First-principles data

With r²SCAN0, we obtain for BiCu3S3 (P212121) (on the r2SCAN structure) a computed bandgap of 2.54 eV. Experiment gives it an optical gap of 1.4 eV (direct forbidden Tauc fit, optical absorption).
Calculations on Na3Cl2Br (#164) with GGA-PBEsol yield a computed bandgap of 4.17 eV.
With HSE, we obtain for SrGe3Se4 (Pm) a computed bandgap of 0.89 eV.
Calculations on CaBe(PO4)F (#14) with HSE yield a computed bandgap of 8.14 eV.
Calculations on K3HoBr6 (P21/c) with HSE (remark: 4f levels left out) yield a computed bandgap of 5.90 eV.
With r²SCAN, we obtain for La2NiIr3 (R-3m) a computed bandgap of 0.00 eV.
Calculations on the TaMnCo2 (110) surface (#225) (t_film = 8.3 Å) with r²SCAN yield a computed bandgap of 0.00 eV.
Calculations on the CoPdNi3 (010) surface (#8) (t_film = 7.6 Å) with HSE yield a computed bandgap of 0.00 eV.
Calculations on Nb3TaTi4 (#123) with MS-PBEl yield a computed bandgap of 0.00 eV.
Calculations on Ag7Al2 (P-3m1) with r²SCAN yield a computed bandgap of 0.00 eV.
With r²SCAN, we obtain for Hf2Pd3Cu (#99) a computed bandgap of 0.00 eV.
With HSEsol, we obtain for the (001) surface of ZnO (Pnma) (7.8 Å film) a computed bandgap of 2.99 eV. Experiment gives bulk ZnO (phase not stated) a band gap of 3.4 eV (Zn-excess phosphor).
With MN15-L, we obtain for CdZnSSe (#160) a computed bandgap of 1.84 eV. Measurements on Cd0.5Zn0.5S0.5Se0.5 (wurtzite, P63mc) find a band gap of 2.45 eV (film, 300 K, optical transmission).
Calculations on Ag2HOCl (#99) with SCAN yield a computed bandgap of 0.21 eV.
With HSE, we obtain for Ra4CoRe2O12 (#166) a computed bandgap of 2.78 eV.
Calculations on RhAuSb4 (P21/c) with r²SCAN yield a computed bandgap of 0.00 eV.
With HSE, we obtain for Tl3Ce3PaS8 (#166) a computed bandgap of 1.95 eV.
Calculations on NiAg2 (#12) (external pressure of 16 GPa) with HSE (remark: doubtful: the cell isn't fully relaxed) yield a computed bandgap of 0.00 eV.
With DD-r²SCANH with spin-orbit coupling, we obtain for InGaS3 (#169) a computed bandgap of 3.71 eV. In the lab, it shows a band gap of 2.73 eV (imaging spectroscopic ellipsometry).
With r²SCAN, we obtain for TiFe2Ir (#216) a computed bandgap of 0.00 eV.
With HSE, we obtain for Sr(OH)2·H2O (#26) a computed bandgap of 6.33 eV.
Calculations on C4H8Cl2N8Zn (#14) (external pressure of 6 GPa) with r²SCAN+rVV10 yield a computed bandgap of 4.70 eV.
Calculations on CaIr2Ge2 (#139) with r²SCAN yield a computed bandgap of 0.00 eV.
With HSE, we obtain for RbNaTiO3 (#15) a computed bandgap of 5.32 eV.
With HSE, we obtain for Tl3RhF6 (#225) a computed bandgap of 3.69 eV.
Calculations on Hf3GeO8 (#215) with DD-RSH-CAM yield a computed bandgap of 7.14 eV.
Calculations on SrB2 (#191) with r²SCAN yield a computed bandgap of 0.00 eV.
With GGA-PBEsol, we obtain for MgSO4 (#82) a computed bandgap of 5.67 eV.
With HSE, we obtain for BeZn7S5Se3 (#156) a computed bandgap of 2.82 eV.
With GW (G₀W₀@HSE06), we obtain for NaLiBe2Sb2 (#164) (+1.2% strain applied along the [11-20] axis) a computed bandgap of 1.62 eV.
With sX-LDA, we obtain for LiBaOH (#129) a computed bandgap of 2.83 eV.
With r²SCAN+rVV10, we obtain for Cs4Na2BiSb (P-6m2) a computed bandgap of 0.64 eV.